Calculated properties

Q: What does r2SCAN give for CuIrTi2Hf2 [P4/mmm] (ε_biax = -1.2% in the (001) plane)?
A: The strain normal to the (001) plane is 1.423 %.

Task: estimate the vdW-DF2 result for RhMo [P4/mmm].
Answer: computed band gap 0.00 eV
In the lab, RhMo (phase not stated) shows a band gap of 0 eV (a metal, no gap).

Task: estimate the r2SCAN result for LiAgRhF6 [P-31c].
Answer: volume 12.6 Å³/atom

Task: estimate the Meep, on r²SCAN+D4 result for Cu2LuLi2Te4 [P-3m1] (gap: HSE06).
Answer: mask's difference in best focus between two pitches 5.8 nm and contrast of the mask's dense lines 96.2 %

Q: What does r²SCAN+U give for Li2UNbO6 [P21/c]?
A: The net moment is 0.00 μB/atom.

Q: What does r2SCAN give for CuY6Se3S2 [C2/m] (remark: metallic, and in good metals electrons carry most of the heat)?
A: The bulk over shear modulus is 1.62, the longitudinal sound speed is 5.10 km/s, the transverse sound speed is 2.97 km/s, the mean sound speed is 3.29 km/s, the Debye temperature is 344 K and the minimum lattice thermal conductivity is 0.76 W/(m K).

Task: estimate the r2SCAN result for the (10-10) facet of AlN.
Answer: surface semilocal electron affinity 1.31 eV and surface semilocal ionisation energy 6.19 eV
Experimentally, AlN (P63mc) has a surface ionisation energy of 9.5 eV (air-exposed epitaxial film, unchanged after sputter and anneal, synchrotron ARUPS). Experimentally, AlN (wurtzite, P63mc) has a surface electron affinity of 1.9 eV (298 K).

Task: estimate the r2SCAN result for ZnHg2S3 [P3m1].
Answer: electron Frohlich coupling 0.326, electron polaron binding 9.1 meV, electron polaron mass 0.065 m_e, hole Frohlich coupling 0.978, hole polaron binding 28 meV and mean longitudinal polar phonon 28 meV

Task: estimate the r2SCAN result for GaPO4·H2O [C2/c].
Answer: nearest neighbours (H–O) 1.01 Å, nearest neighbours (P–O) 1.52 Å and nearest neighbours (Ga–O) 1.89 Å

Q: What does PBEsol give for CdPdRhSc [F-43m] (remark: without LO-TO splitting)?
A: The top optical phonon is 214 cm-1.

Task: estimate the r²SCAN + spin-orbit coupling result for AgLa4LiO8 [Cmmm].
Answer: valence spin splitting 0.00 meV, valence spin splitting coefficient α 0.00 eV Å, conduction spin splitting 0.00 meV and conduction spin splitting coefficient α 0.00 eV Å

Task: estimate the r²SCAN+rVV10 shifted to the HSE06 gap result for ThSrNa2S4 [P2/m].
Answer: refractive index at 589 nm (at 40° from a) 2.19, refractive index at 589 nm (along b) 2.30 and refractive index at 589 nm (at 20° from c) 2.32

Q: What does r2SCAN give for Sn2Zr3Hf [P-4m2]?
A: The elastic constant (C11) is 125 GPa, the elastic constant (C12) is 103 GPa, the elastic constant (C13) is 77.1 GPa, the elastic constant (C33) is 215 GPa, the elastic constant (C44) is 44.9 GPa and the elastic constant (C66) is 72.4 GPa.

Q: What does HSE06 give for ferroelectric orthorhombic ZrO2?
A: The computed band gap is 5.50 eV.
As measured, ZrO2 (phase not stated) has a band gap of 5.8 eV (gate oxide).

Task: estimate the r²SCAN+rVV10 with HSE06 band edges result for cubic VN(100)/cubic Ge(100) (remark: this method failed a lab check: a barrier's change between two metals on one substrate).
Answer: electron barrier 0.77 eV and hole barrier -0.10 eV

Task: estimate the r2SCAN result for Fe3W4 [P6/mmm].
Answer: states at the Fermi level per eV per atom of its element (W 5d) 0.84 and states at the Fermi level per eV per atom of its element (Fe 3d) 0.91

Q: What does HSE06 give for the Se-S pair (SeSi–SSi) in Si?
A: The binding energy (positive if they attract) (S_Si(+1) + Se_Si(+1) → S_Si–Se_Si(+2)) is 2.05 eV, the binding energy (positive if they attract) (S_Si(+1) + Se_Si(0) → S_Si–Se_Si(+1)) is 2.18 eV and the binding energy (positive if they attract) (S_Si(0) + Se_Si(0) → S_Si–Se_Si(0)) is 2.08 eV.

Task: estimate the r²SCAN + spin-orbit coupling result for electrons in CaSiTeO6 [P312].
Answer: Seebeck coefficient at 600 K (doping 1e+18 per cm³) -517 μV/K, Seebeck coefficient at 600 K (doping 1e+19 per cm³) -321 μV/K, Seebeck coefficient at 600 K (doping 1e+20 per cm³) -143 μV/K and Seebeck coefficient at 600 K (doping 1e+21 per cm³) -40 μV/K

Task: estimate the r2SCAN result for Ga9Ru5La2 [I4/mmm].
Answer: field gradient Vzz (La) 16.5 ×10²¹ V/m², field gradient's asymmetry (La) 0.90, quadrupole coupling size (La) 82.0 MHz and highest NQR line (La) 16.1 MHz

Task: estimate the r2SCAN result for La2Pt4AuGa3 [P-4m2].
Answer: unscreened plasma energy of free electrons 3.95 eV, least unscreened plasma energy over polarisations 3.53 eV, lowest plasmon 12.68 eV, plasmonic quality −ε1/ε2 at 633 nm 0.23, sunlight absorbed by an opaque piece 40 % and daylight through a 10 nm film 35 %

Q: What does r2SCAN give for PaRb2F7 [C2/c]?
A: The mean phonon frequency (Rb) is 82 cm-1, the mean phonon frequency (Pa) is 145 cm-1 and the mean phonon frequency (F) is 264 cm-1.

Q: What does r2SCAN give for BiEu3O7 [P-1]?
A: The effective density of valence states at 300 K is 2.6e+20 per cm³, the distance to the next valence band of its spin is 0.01 eV and the distance to the valence top of the other spin is 1.14 eV.

Task: estimate the vdW-DF-C09 result for BiSBr [P2_1/m] (remark: without LO-TO splitting).
Answer: top optical phonon 260 cm-1
Experiment gives BiSBr (Pnma) a highest zone-centre phonon of 287 cm⁻¹ (at room temperature, by Raman spectroscopy, on crystals).

Task: estimate the r2SCAN result for Cu2SrCs2H6 [R-3m].
Answer: electron mass (in the ab plane) 1.1 m_e and electron mass (along c) 5.4 m_e